Computed values

Formula & Symmetry & Case & Method & Remark & Result & observed \\
\hline
Ba$_{2}$OF$_{2}$ & P4$_{2}$/mcm, tetragonal & - & r2SCAN meta-GGA & - & in-plane (ab) hole effective mass 11 m_e; hole mass parallel to the c-axis 5.5 m_e & - \\
In$_{3}$Zr & Fmmm, orthorhombic & - & PET-OMat-S (machine-learned potential) & - & average volume per atom 23 A^3/atom & - \\
PdFrTe & C2/m, monoclinic & - & r2SCAN+rVV10 & - & tellurium electric field gradient (V$_{zz}$) -35.9 ×10²¹ V/m²; η of the EFG at Te 0.13 & - \\
Mg14InGa & P4/mmm & Pb substituting for Ga, 1 in 4 & r2SCAN+SOC & doubtful: it includes the strain energy of another functional's geometry & substitution energy -0.1 eV & - \\
C2H6N4NaO4P & C2/c & - & r2SCAN+rVV10 & - & distance between the nearest nitrogen and hydrogen atoms 1.01 angstrom; distance between the nearest carbon and oxygen atoms 1.25 angstrom; distance between the nearest phosphorus and oxygen atoms 1.49 angstrom; distance between the nearest sodium and oxygen atoms 2.29 angstrom & - \\
CaCoNi2Ga4 & R-3m & -1.5% biaxial strain in the (10-10) plane & r2SCAN meta-GGA & - & strain along the (10$\bar{1}$0) plane normal 1.245 % & - \\
RhTaSi & Pnma, orthorhombic & - & HSE06+SOC & - & thermoelectric power of the undoped crystal parallel to the a axis at 300 K 16 uV/K; thermoelectric power of the undoped crystal parallel to the a axis at 600 K 16 uV/K; thermoelectric power of the undoped crystal parallel to the a axis at 900 K 11 uV/K; intrinsic Seebeck coefficient along the b axis at 300 K 5 uV/K; intrinsic Seebeck coefficient along the b axis at 600 K 1 uV/K; intrinsic Seebeck coefficient along the b axis at 900 K -3 uV/K & - \\
HgI2 on PbBi2Te4 & - & - & r2SCAN+rVV10 with HSE06 band edges & - & ΔE$_{c}$ (HgI$_{2}$ relative to PbBi$_{2}$Te$_{4}$) 1.08 eV & - \\
melilite-type ZnSr$_{2}$Ge$_{2}$OS$_{6}$ & - & - & HSE06 hybrid DFT & - & calculated E$_{g}$ 3.6 eV & band gap 3.73 eV (optical) \\
AlCu$_{4}$Mg$_{3}$ & P4/mmm, tetragonal & - & PET-OMat-S (machine-learned potential) & - & minimum optical phonon frequency ω$_{min}$ at the Γ point (imaginary modes negative) 86.15 cm⁻¹ & - \\
ZnCdMg$_{2}$Se$_{4}$ & I$\bar{4}$2m, tetragonal & magnesium vacancy & r2SCAN+rVV10 with HSE06 band edges & further charges may be stable & number of unpaired electrons per defect of charge +2 0.00; number of unpaired electrons per defect of charge 0 0.00; number of unpaired electrons per defect of charge -1 1; number of unpaired electrons per defect of charge -2 0.00 & - \\
Mn$_{2}$VNb & Pmma, orthorhombic & - & r2SCAN meta-GGA & - & net spin moment 0.3 μB/atom & - \\
PdNiO$_{3}$ & R$\bar{3}$, rhombohedral & at a temperature of 600 K & r2SCAN+U & - & force from third-order IFCs as % of that from second-order IFCs at classical thermal displacements 18; percent of heat-carrying phonon scattering due to four-phonon processes 7; wave-like tunneling share of κ$_{L}$ in percent 3 & - \\
Zr$_{3}$Np$_{2}$CeN$_{6}$ & C2/m, monoclinic & - & r2SCAN meta-GGA & - & calculated E$_{g}$ 0.0 eV & - \\
FeLi$_{6}$O$_{6}$ & R$\bar{3}$, rhombohedral & - & r2SCAN+U & - & net spin moment 0.3 μB/atom & - \\
(10$\bar{1}$1) Al$_{4}$Hf$_{2}$C$_{5}$ surface & R$\bar{3}$m, rhombohedral & a half-occupied layer of Hf termination above C and, on the other side, a half-occupied layer of Hf termination above Hf & r2SCAN meta-GGA & - & average surface energy 2.98 J/m2; average tensile surface stress (τ$_{11}$ + τ$_{22}$)/2 -0.8 N/m & - \\
YSrF$_{5}$ & C2/c, monoclinic & - & r2SCAN meta-GGA & - & bulk elastic modulus 83 GPa & - \\
Pd2AgCu3 & P4/mmm & - & r2SCAN meta-GGA & - & minimum optical phonon frequency ω$_{min}$ at the Γ point (imaginary modes negative) 100.9 cm⁻¹ & - \\
AlIn$_{4}$P$_{4}$Sb & Imm2, orthorhombic & (001) in-plane biaxial strain of +3% & DFT (PBEsol) & - & onset energy of strong light absorption (abs. coeff. 10/μm) 1.722 eV; reflectance at 589 nm 39.08 %; optical constant n at 589 nm 4.090; optical constant n at 193 nm 0.989; extinction coefficient at 193 nm 2.327 & - \\
Ru$_{3}$Ta & P$\bar{6}$m2, hexagonal & at a temperature of 600 K & r2SCAN meta-GGA & - & median group velocity of heat-carrying phonons along the direction of lowest thermal conductivity 2.4 km s⁻¹; median relaxation time of heat-carrying phonons along the lowest-κ direction 6.2 ps & - \\
NaFeSe$_{2}$O$_{8}$ & C2/m, monoclinic & - & HSE06 hybrid DFT & - & high-frequency relative permittivity 3.09; real part of the refractive index 1.76; Δn 0.123; electronic zero-frequency reflectivity R(0) 0.075; electronic polarisability 15.7 Å³ per formula unit & - \\
Ca2NH & Fd-3m & electrons & HSE06+SOC & - & Seebeck coefficient at 900 K and a carrier concentration of 1e+18 cm⁻³ -679 uV/K; Seebeck coefficient at 900 K and a carrier concentration of 1e+19 cm⁻³ -481 uV/K; Seebeck coefficient at 900 K and a carrier concentration of 1e+20 cm⁻³ -287 uV/K; Seebeck coefficient at 900 K and a carrier concentration of 1e+21 cm⁻³ -121 uV/K & - \\
TaGaSr$_{2}$O$_{6}$ & I4/m, tetragonal & - & r2SCAN meta-GGA & - & crystal density 7.07 g cm⁻³; signed distance to the hull of all other phases (positive above) -35 meV/atom; cohesive energy of the solid 6.19 eV/atom & - \\
Ti$_{5}$AmSr$_{4}$O$_{15}$ & C2/m, monoclinic & - & r2SCAN+U & - & distance between the nearest titanium and oxygen atoms 1.95 angstrom; distance between the nearest americium and oxygen atoms 2.74 angstrom; distance between the nearest strontium and oxygen atoms 2.75 angstrom & - \\
ScZr2Au3 & Cmmm & - & r2SCAN meta-GGA & - & C$_{11}$ 190 GPa; C$_{12}$ 97.8 GPa; C$_{13}$ 105 GPa; C$_{22}$ 177 GPa; C$_{23}$ 113 GPa; C$_{33}$ 174 GPa & - \\
Mo2N & Fd-3m & double counting: following, bands: r2scan, kelvin: 600 & r2SCAN+DMFT at 600 K & - & magnetic-ion character at the poorer band edge in DMFT, set to 0 if gapless or if a wide band determines the gap 0.00 % & - \\
Sr4AsS2Cl & I4/mmm & - & r2SCAN+rVV10 & - & E above hull 16 meV/atom; cohesive energy of the solid 4.52 eV/atom; crystal density 3.82 g cm⁻³ & - \\
amorphous Zr37Y33La30 oxide & - & - & r2SCAN with HSE06's shift & a learned potential made the glass & calculated optical band gap (Tauc) 5.215 eV; index of refraction (n) for 633 nm light 2.084 & - \\
ThGe4S6 & P-1 & (100) surface & r2SCAN+rVV10 & - & surface ionization energy 5.6 eV & - \\
BeZn$_{4}$S$_{5}$ & I$\bar{4}$m2, tetragonal & - & r2SCAN meta-GGA & signs depend on the cell's orientation & e$_{15}$ -0.06 C m⁻²; e$_{31}$ -0.09 C m⁻² & - \\
NdCu2Ge2 & #139 & - & r2SCAN meta-GGA & - & unscreened free-electron (Drude) plasma energy 5.16 eV; lowest plasmon energy 15.41 eV; plasmonic figure of merit −ε′/ε″ at 633 nm 0.05; solar-weighted absorptance of an optically thick sample 45 %; daylight transmission at 10 nm thickness 29 %; width of the photon-energy range with hyperbolic dispersion 0.00 eV & - \\
ZrScGe & I4/mmm, tetragonal & - & r2SCAN meta-GGA & - & Sc 3d PDOS at E$_{F}$ (states/eV/Sc atom) 1.25; Zr 4d PDOS at E$_{F}$ (states/eV/Zr atom) 1.10; Ge 4s PDOS at E$_{F}$ (states/eV/Ge atom) 0.008; Ge 4p PDOS at E$_{F}$ (states/eV/Ge atom) 0.16 & - \\